At the SevenNet-l3i5 (machine-learned potential) level, AlCaNO in Pca21, orthorhombic shows a volume of 13 Å³ per atom. According to r²SCAN, BaGd2NiO5 in Immm, orthorhombic has a volume of 14 Å³ per atom. Measurements on it find a volume of 14.07 Å³/atom (diffraction). At the r²SCAN+rVV10 level, CdHg2S3SeZn in Cm, monoclinic shows a volume of 24 Å³ per atom. According to r²SCAN, Ca4RuZn in C2/c, monoclinic has a volume of 29 Å³ per atom. According to SevenNet-l3i5 (machine-learned potential), YLuBi2O8 in P-1 (2 + 2 superlattice) has a volume of 13 Å³ per atom. According to r²SCAN, Ca3MoN8Ta3 in R-3m, rhombohedral has a volume of 13 Å³ per atom. According to r²SCAN, BaLaPd2 in P21/m, monoclinic has a volume of 28 Å³ per atom. At the r²SCAN level, Ga2Al in Cmmm shows a volume of 17 Å³ per atom. According to PBEsol, Ge8SiSn3 in P3m1, trigonal has a volume of 25 Å³ per atom. According to HSE06, TaTi3Zn2 in P-3m1, trigonal has a volume of 16 Å³ per atom. At the r²SCAN level, FeNi in Pmmn shows a volume of 11 Å³ per atom. As measured, FeNi (P4/mmm) has a volume of 11.49 Å³/atom (diffraction). At the r²SCAN level, MoRu2Si2Ta in Pmm2, orthorhombic (2/2 SL) shows a volume of 14 Å³ per atom.